DFT results

At the r2SCAN meta-GGA level, ZrWO2N2 (P21) shows a volume of 10.9 Å³ per atom.
At the r2SCAN meta-GGA level, the V-Mo-Cr compound V5Mo2Cr (Pbam, No. 55) shows a volume of 13.7 Å³ per atom.
At the r2SCAN meta-GGA level, the Hf-Fe-In compound Hf3Fe2In (P4/mmm, No. 123) shows a volume of 17.9 Å³ per atom.
At the r2SCAN meta-GGA level, hafnium ruthenium germanide (Hf3Ru4Ge) (Pmmm, No. 47) shows a volume of 16.0 Å³ per atom.
According to r²SCAN+rVV10, C15H7BBr4F2N2 (C2/c, No. 15) has a volume of 13.0 Å³ per atom.
According to r2SCAN meta-GGA, magnesium manganese tin oxide (MgMn2SnO6) (R3, No. 146) has a volume of 10.7 Å³ per atom.
At the DFT (PBEsol) level, magnesium zirconium oxide (Mg2Zr3O8) (C2/m, No. 12) shows a volume of 12.8 Å³ per atom.
According to r2SCAN meta-GGA, manganese palladium oxide (MnPd3O6) (Cmmm, No. 65) has a volume of 11.1 Å³ per atom.
At the r2SCAN meta-GGA level, the V-Rh-Pt compound VRh2Pt (Ama2, No. 40) shows a volume of 13.8 Å³ per atom.
According to PET-OMAD-S (machine-learned potential), Ba4PTe2I (I4/mmm, No. 139) has a volume of 40.6 Å³ per atom.
At the r2SCAN meta-GGA level, niobium vanadium germanide (Nb3V2Ge3) (P63/mcm, No. 193) shows a volume of 15.4 Å³ per atom.
According to r2SCAN meta-GGA, bismuth hafnium titanium oxide (BiHf16Ti5O44) (P1, No. 1) has a volume of 11.1 Å³ per atom.
According to r²SCAN+U, nickel molybdenum oxide (NiMoO4) (P21/c, No. 14) has a volume of 12.7 Å³ per atom.
At the r2SCAN meta-GGA level, the Ni-Ag-Zn compound Ni2AgZn9 (P4/mmm, No. 123) shows a volume of 13.3 Å³ per atom.
At the r²SCAN+U level, CsNa2Fe3(P2O7)2Cl (C2/c, No. 15) shows a volume of 13.2 Å³ per atom. In the lab, CsNa2Fe3(P2O7)2Cl (C2/c) shows a volume of 13.21 Å³/atom (273 K, diffraction).
At the BEEF-vdW level, CaLi (Pm-3m) shows a volume of 31.4 Å³ per atom.
According to PET-OMat-S (machine-learned potential), CsRbLiInH6 (P3m1, No. 156) has a volume of 17.6 Å³ per atom.
At the r2SCAN meta-GGA level, ordered CuTe0.25Se0.25S0.5 (I-4, No. 82) shows a volume of 19.6 Å³ per atom.
At the r²SCAN+rVV10 level, Sc5GeBi4 (I4/m, No. 87) shows a volume of 25.6 Å³ per atom.
According to r2SCAN meta-GGA, Bi4Ti3O12 (C2/m) has a volume of 12.9 Å³ per atom. Measurements on Bi4Ti3O12 (Fmmm) find a volume of 12.97 Å³/atom (diffraction).
At the r2SCAN meta-GGA level, CsAgF6 (Pa-3) shows a volume of 18.1 Å³ per atom.
According to DFT (PBEsol), titanium tin telluride (TiSnTe4) (I-4, No. 82) has a volume of 33.8 Å³ per atom.
According to r²SCANh, ordered Mg0.5Zn0.5In2GeN4 (Pm, No. 6) has a volume of 13.4 Å³ per atom.
At the r²SCAN+rVV10 level, BaSb2P (C2/m, No. 12) shows a volume of 32.0 Å³ per atom.
According to HSE06 hybrid DFT, the La-Sc-Ni-In compound LaScNi4In2 (P-6m2, No. 187) has a volume of 17.8 Å³ per atom.
At the DFT (PBEsol) level, ordered Hf0.5Zr0.5MoSi (Pmn21, No. 31) shows a volume of 16.3 Å³ per atom.
According to HSE06 hybrid DFT, HfNbTaTiC4 (P-1) (-1.6% biaxial strain in the (100) plane) has a volume of 10.8 Å³ per atom.
According to DFT (PBEsol), Co7Pd (P-6m2) (+0.5% biaxial strain in the (10-10) plane) has a volume of 11.1 Å³ per atom.
According to r²SCAN+D4, BiAsSe3 (R3m, No. 160) has a volume of 26.1 Å³ per atom.
According to revPBE+D3, stannite Cu2ZnSnSe4 has a volume of 22.5 Å³ per atom. In the lab, it shows a volume of 22.93 Å³/atom (diffraction).
At the r²SCAN+SOC level, SrHgCu2As2 (P-3m1) shows a volume of 19.9 Å³ per atom.
At the rev-vdW-DF2 level, lead magnesium tin telluride (Pb3MgSnTe5) (R3m, No. 160) shows a volume of 33.8 Å³ per atom.